First-principles data

Zr2Nb2C3 (C2/m, monoclinic) | DFT (r2SCAN) (remark: metallic, and in good metals electrons carry most of the heat) | Pugh's ratio B/G 1.47 | longitudinal sound velocity v_L 7.52 km s⁻¹ | transverse sound velocity 4.49 km s⁻¹ | average sound speed v_avg 4.97 km s⁻¹ | θ_Debye 617 K | glass limit of κ_lat 1.6 W m⁻¹ K⁻¹
Sc5ZrP6 (C2/m, monoclinic) | DFT (r2SCAN) | Sc 3d electron count per atom (filled states) 1.8 | Zr 4d electron count per atom (filled states) 2.9 | P 3p electron count per atom (filled states) 4.0 | occupied P 3p band centre relative to E_F -3.14 eV
AlGe (P63/mmc, hexagonal) | DFT (r2SCAN) | square root of the Fermi-surface average of v_F² 10.62 10⁵ m/s | a-axis plasma energy ħω_p 4.11 eV | plasma frequency ω_p along b 4.11 eV | plasma frequency along the c axis 10.44 eV
TiCoNiCu (P4mm, tetragonal), (110) facet, 6.3 Å thick layer | DFT (r2SCAN) | density of electronic states g(E) within roughly 0.2 eV on either side of the Fermi level 0.603 states/eV per atom | DOS spin polarization near E_F -22.05 % | maximum spin magnetic moment on a single atom 1.246 μB
cubic double perovskite barium magnesium tungstate | DFT (r2SCAN) | cell volume per atom 13.3 A^3/atom; vs expt.: volume 13.35 Å³/atom (diffraction)
HfGa2Al3 (P-4m2, tetragonal) | DFT (r2SCAN) | ρλ figure of merit along the worst transport axis 25.1 ×10⁻¹⁶ Ω m²
Sc4MgAgAl2 (R-3m, rhombohedral) | DFT (r2SCAN) | principal EFG component V_zz at the Al site -0.01 ×10²¹ V/m²
FeRh4Ir4 (I4/mmm, tetragonal) | r²SCAN+SOC | Fe orbital moment for magnetization along the c axis 0.085 μB | Rh orbital moment for magnetization along the c axis 0.003 μB | Fe orbital moment for magnetization along the a axis 0.090 μB | Rh orbital moment for magnetization along the a axis -0.001 μB